Computed values

Task: estimate the r²SCAN with HSE06 band edges result for Mg on Y's site in YScO3 (P63cm) (site 4b at 1/3 2/3 0.04, in the growth that favours it most) (remark: further charges may be stable).
Answer: formation energy (EF = Eg/2) 1.22 eV

Q: What does r²SCAN+rVV10 give for ThTe2 (P-3m1)?
A: The bulk modulus K is 21 GPa.

Task: estimate the r²SCAN+rVV10 result for Nd2TeS2(01-11) (P-3m1) (terminated by S over Nd) (remark: 4f levels left out).
Answer: mean of the two principal surface stresses (tension positive) 1.5 N/m

Q: What does r²SCAN give for ZrFePt2 (P4/mmm)?
A: The imaginary part of the interband dielectric function at 0.5 eV is 19, the imaginary part of the interband dielectric function at 0.75 eV is 20, the imaginary part of the interband dielectric function at 1 eV is 24, the imaginary part of the interband dielectric function at 1.25 eV is 25, the imaginary part of the interband dielectric function at 1.5 eV is 29 and the imaginary part of the interband dielectric function at 2 eV is 32.

Task: estimate the r²SCAN result for LaCuW2O8 (P-1).
Answer: La 5d PDOS per atom integrated over occupied states 1.0, normalized first moment of the occupied La 5d projected density of states about the VBM -5.11 eV, La 4f PDOS per atom integrated over occupied states 0.2, normalized first moment of the occupied La 4f projected density of states about the VBM -3.96 eV, Cu 3d PDOS per atom integrated over occupied states 9.6 and normalized first moment of the occupied Cu 3d projected density of states about the VBM -0.74 eV

As measured, NaFeO2 (Pna21) has a density of 3.36 g/cm³ (β, orthorhombic, calculated from X-ray cell).
Q: What does r²SCAN+U give for beta-NaFeO2?
A: The density is 3.39 g/cm³ and the energy relative to competing phases is -52 meV/atom.

Task: estimate the r²SCAN result for Eu2Te4O11 (C2/c).
Answer: E_hull 0.0 meV/atom, E_coh 4.41 eV/atom, density 6.41 g/cm³ and formation energy per atom including spin-orbit coupling -1.772 eV/atom

Task: estimate the HSE result for Sr4O3F2(010) (C2/m) (thickness t = 5.4 Å).
Answer: E_vac − E_CBM 1.4 eV

Q: What does r²SCAN give for HfAg4 (I4/m)?
A: The Hf 5d partial density of states at the Fermi level per eV per Hf atom is 0.59 and the Ag 4d partial density of states at the Fermi level per eV per Ag atom is 0.033.

Experiment gives CdTe (F-43m) a highest zone-centre phonon of 141 cm⁻¹ (Raman scattering).
Q: What does HSE give for wurtzite CdTe (P63mc) (remark: without LO-TO splitting)?
A: The ω_max(Γ) is 141 cm^-1.

Task: estimate the HSE result for interstitial Pt in amorphous InGaZnO4 (mean over sites) (remark: this method missed its lab check; a learned potential made the glass; often inside a band).
Answer: vertical charge transition level above the VBM, charge +2 to +3 -0.33 eV and EC − Et, vertical transition +2 → +3 3.02 eV

Task: estimate the r²SCAN+rVV10 result for BaAgTaS4 (P2_1/m).
Answer: E_hull 68 meV/atom, E_coh 5.00 eV/atom, density 5.14 g/cm³ and formation energy per atom including spin-orbit coupling -1.276 eV/atom